Simulation summary

With r2SCAN meta-GGA, we obtain for MgTaRu2 [P4/mmm] an average volume per atom of 15 Å^3/atom.
When GaTe (C2/m) is measured, the volume is 29.94 Å³/atom (diffraction). With r2SCAN+D3(BJ), we obtain for GaTe [Cm] an average volume per atom of 30 Å^3/atom.
Calculations on KBaHI2 [P4/nmm] with r2SCAN+rVV10 yield an average volume per atom of 34 Å^3/atom.
Calculations on CaMn5Cl12 [C2/m] with r2SCAN+U+rVV10 yield an average volume per atom of 24 Å^3/atom.